{"compound": "RbH₃Se₂O₆", "space_group": "P2₁2₁2₁, orthorhombic", "measured": "volume 13.84 Å³/atom (diffraction)", "method": "r2SCAN+rVV10", "atomic volume [Å^3/atom]": 13.2}
{"compound": "Y6NpO12", "space_group": "R-3", "method": "DFT-r2SCAN", "atomic volume [Å^3/atom]": 14.0}
{"compound": "Zn₃CuSc", "space_group": "P2₁/m, monoclinic", "method": "DFT-r2SCAN", "atomic volume [Å^3/atom]": 15.2}
{"compound": "AlGaMgO₄", "space_group": "P4₁22, tetragonal", "method": "DFT-r2SCAN", "atomic volume [Å^3/atom]": 9.6}
{"compound": "Ba₆GeO₈", "space_group": "Fm3̄m, cubic", "method": "DFT-HSE06", "atomic volume [Å^3/atom]": 20.0}
{"compound": "InBa₂SbSe₅", "space_group": "Cmc2₁, orthorhombic", "measured": "volume 29.56 Å³/atom (153 K, diffraction)", "method": "DFT-r2SCAN", "atomic volume [Å^3/atom]": 30.6}
{"compound": "Al₂BAs₃", "space_group": "P3m1, trigonal", "system": "+1% uniaxial strain along [0001]", "method": "MS2", "atomic volume [Å^3/atom]": 20.0}
{"compound": "CaSrAsCl", "space_group": "R3m, rhombohedral", "method": "DFT-r2SCAN", "atomic volume [Å^3/atom]": 29.1}
{"compound": "InAl4N2P3", "space_group": "R3m", "method": "SevenNet-l3i5 (machine-learned potential)", "atomic volume [Å^3/atom]": 17.4}
{"compound": "chalcopyrite NaPN₂", "measured": "volume 10.78 Å³/atom (diffraction)", "method": "DFT-r2SCAN", "atomic volume [Å^3/atom]": 10.7}
{"compound": "ZnAgLiGeTe₄", "space_group": "I4̄, tetragonal", "method": "PBEsol+U", "atomic volume [Å^3/atom]": 29.0}
{"compound": "MoGeO₄", "space_group": "P4̄2₁m, tetragonal", "method": "DFT-r2SCAN", "atomic volume [Å^3/atom]": 10.4}